Ti<sub>2</sub>VCr<sub>2</sub>N<sub>5</sub> (R3m)
functional: MS1
DOS near E<sub>F</sub> (about ±0.2 eV): 0.292 states/eV per atom
spin polarization near the Fermi level: -15.58 %
max. atomic spin moment m<sub>s</sub>: 2.569 Bohr magnetons

TiV3W4 (Pmmm)
functional: DFT (r2SCAN)
elastic constant C<sub>44</sub>: 75.1 GPa
elastic constant C<sub>55</sub>: 46.5 GPa
elastic constant C<sub>66</sub>: 30.4 GPa

LiPtRhO<sub>4</sub> (Imma)
functional: hybrid DFT (HSE06)
calculated E<sub>g</sub>: 2.82 eV

HgGeSe (C2/m), (001) slab, HgSe termination above Ge
functional: r²SCAN+rVV10
half the trace of the surface stress tensor (tensile positive): 0.1 N/m

ordered LaZn<sub>2</sub>In<sub>1.5</sub>Al<sub>0.5</sub> (P-4m2)
functional: DFT (r2SCAN)
⟨V<sub>Bader</sub>⟩(La): 24.5 Å3
⟨V<sub>Bader</sub>⟩(Zn): 19.8 Å3
⟨V<sub>Bader</sub>⟩(In): 25.0 Å3
⟨V<sub>Bader</sub>⟩(Al): 18.1 Å3

Zr<sub>6</sub>ZnAs<sub>2</sub> (P-62m)
functional: DFT (r2SCAN)
bulk modulus K: 124 GPa

La<sub>4</sub>Mg<sub>3</sub>Rh<sub>2</sub> (P2/m)
functional: DFT (r2SCAN)
remark: metallic, and in good metals electrons carry most of the heat
Pugh's ratio B/G: 2.07
longitudinal sound velocity: 3.51 km/s
v<sub>t</sub>: 1.90 km/s
average sound speed v<sub>avg</sub>: 2.12 km/s
Debye temperature θ<sub>D</sub>: 208 K
minimum lattice thermal conductivity κ<sub>min</sub>: 0.44 W m⁻¹ K⁻¹

MgGeO<sub>3</sub> (C2/m)
functional: hybrid DFT (HSE06)
calculated direct gap E<sub>g</sub>^dir: 5.52 eV
observed: MgGeO3 (Pbca): optical gap = 5.68 eV (polycrystal, 295 K, diffuse reflectance)

Al<sub>6</sub>P<sub>5</sub>As (C222), substitutional mercury on the aluminum site (next to 1 As and 3 P), on 1 of 24 sublattice sites
functional: MACE-MPA-0 (machine-learned potential)
substitutional energy: 1.78 eV

SrNi4O8 (R-3m)
functional: DFT (r2SCAN)
ρ: 4.52 g cm⁻³
energy above the lowest-energy combination of other phases: -12 meV per atom
energy of cohesion: 4.70 eV per atom

GeSeS (P2<sub>1</sub>/c), selenium self-interstitial
functional: r²SCAN+rVV10 with HSE06 band edges
photoluminescence linewidth at room temperature for recombination of a conduction-band electron with the defect in charge state +1: 0.28 eV

NbAsSe3 (Pnma)
functional: hybrid DFT (HSE06)
calculated E<sub>g</sub>: 0.00 eV

Cu2MgSiS4 (I-42m)
functional: r²SCANh
magnetic moment per atom: 0.00 μB/atom

epsilon-Au<sub>3</sub>In
functional: DFT (r2SCAN)
DOS near E<sub>F</sub> (about ±0.2 eV): 0.292 states/eV per atom

CoBrF (C2/m)
functional: r²SCAN+U+rVV10 shifted to the HSE06 gap
photon energy at which the direct absorption coefficient reaches 1 μm⁻¹: 3.81 eV
calculated absorption onset relative to the band gap: 0.19 eV
photon energy at which the direct absorption coefficient reaches 10 μm⁻¹: 4.81 eV
direct optical absorption coefficient α at λ = 589 nm: 0.00 per μm
ideal solar cell efficiency for a 0.5 μm thick absorber with direct absorption only: 0.3 %

CdGeAsP (Cc), substitutional antimony on the germanium site
functional: r²SCAN with HSE06 band edges
donor level (+1/0) above E<sub>v</sub>: 1.02 eV
donor level (+1/0) below E<sub>c</sub>: 0.01 eV

Si–Al–Sr–O–N glass (27.8 at.% Si, 11.6 at.% Al, 2.1 at.% Sr, 25.8 at.% O and 32.8 at.% N)
functional: DFT (r2SCAN)
remark: a learned potential made the glass
static dielectric constant ε<sub>0</sub>: 8.303

Ti<sub>4</sub>Cu<sub>3</sub>Al (P4mm)
functional: HSE12s
DOS near E<sub>F</sub> (about ±0.4 eV): 0.368 states/eV per atom

KMnBi (P4/nmm)
functional: r²SCAN+rVV10
separation of the two highest valence bands in the VBM spin channel: 0.00 eV

Ga4P2AsSb (Pmm2)
functional: DFT-LDA
calculated E<sub>g</sub>: 0.37 eV

Co<sub>2</sub>Ga<sub>2</sub>Sn (P-3m1)
functional: DFT (r2SCAN)
absorption cross section per unit volume of a small sphere in water from 400 to 700 nm: 14 μm²/μm³
absorption cross section per unit volume of a small sphere in water from 700 to 1350 nm: 7.3 μm²/μm³

CsBiGeTe<sub>3</sub> (P2<sub>1</sub>/m)
functional: r²SCAN+rVV10
m<sub>e</sub>*[010]: 0.12 m₀
effective electron mass at 2° to the a direction: 0.85 m₀
m<sub>e</sub>* at 2° from the ab-plane normal: 7.4 m₀

NbAl (Fd-3m), same cell size and shape as WAl
functional: DFT (PBEsol)
softest optical mode frequency at q = 0 (negative if unstable): 220.8 cm-1
electron-phonon interaction constant lambda: 0.540
mean free path of electrons at room temperature: 4.688 nm

ScMn<sub>2</sub>SiC (Cmcm)
functional: DFT (r2SCAN)
N(E<sub>F</sub>): 0.41 per eV per atom

PrHo3S6 (P21/m), Zr on Pr's site, in the growth that favours it most
functional: r²SCAN with HSE06 band edges
remark: further charges may be stable
E<sub>form</sub> (E<sub>F</sub> at midgap): 0.42 eV

C<sub>8</sub>H<sub>16</sub>Mn<sub>3</sub>N<sub>6</sub>O<sub>16</sub> (P-1)
functional: r²SCAN+U+rVV10
atomic volume: 9.7 Å3/atom

Ti3WMo2B4 (Amm2)
functional: DFT (r2SCAN)
remark: metallic, and in good metals electrons carry most of the heat
electronic thermal conductivity κ<sub>e</sub> at room temperature estimated using the Wiedemann-Franz law: 45 W m⁻¹ K⁻¹
Pugh's ratio B/G: 1.31
longitudinal sound velocity: 7.96 km/s
v<sub>t</sub>: 4.89 km/s
average sound speed v<sub>avg</sub>: 5.40 km/s
Debye temperature θ<sub>D</sub>: 717 K
minimum lattice thermal conductivity κ<sub>min</sub>: 2.0 W m⁻¹ K⁻¹

Ta<sub>2</sub>V<sub>2</sub>CN (P3m1)
functional: DFT (r2SCAN)
ρ<sub>0</sub> × λ (∥ c): 12.10 10⁻¹⁶ Ω m²

BiAsS<sub>3</sub> (Pnma)
functional: r²SCAN+rVV10
⟨V<sub>Bader</sub>⟩(Bi): 22.5 Å3
⟨V<sub>Bader</sub>⟩(As): 19.9 Å3
⟨V<sub>Bader</sub>⟩(S): 27.2 Å3

NiTiO<sub>3</sub> (R32), R32 atomic arrangement with 88% mixed pairs
functional: SevenNet-0 (machine-learned potential)
remark: not the ground state
atomic volume: 10.3 Å3/atom
observed: NiTiO3 (R-3): volume = 10.11 Å³/atom (diffraction)

LaCoSeO6 (P312), at 600 K
functional: r²SCAN+U
lattice contribution to the thermal conductivity: 4.9 W m⁻¹ K⁻¹
isotope-pure lattice thermal conductivity (LTC): 4.9 W m⁻¹ K⁻¹
lattice thermal conductivity κ<sub>L</sub> for 100 nm grains: 4.1 W m⁻¹ K⁻¹
thermal diffusivity α (lattice only): 1.6 mm²/s
C<sub>V</sub>/V: 3.12 MJ/(m³ K)
heat-capacity-weighted mean anharmonic linewidth relative to frequency (%): 1.9

Ag2CdGaF8 (P2/m)
functional: DFT (r2SCAN)
θ<sub>CW</sub>: 311 K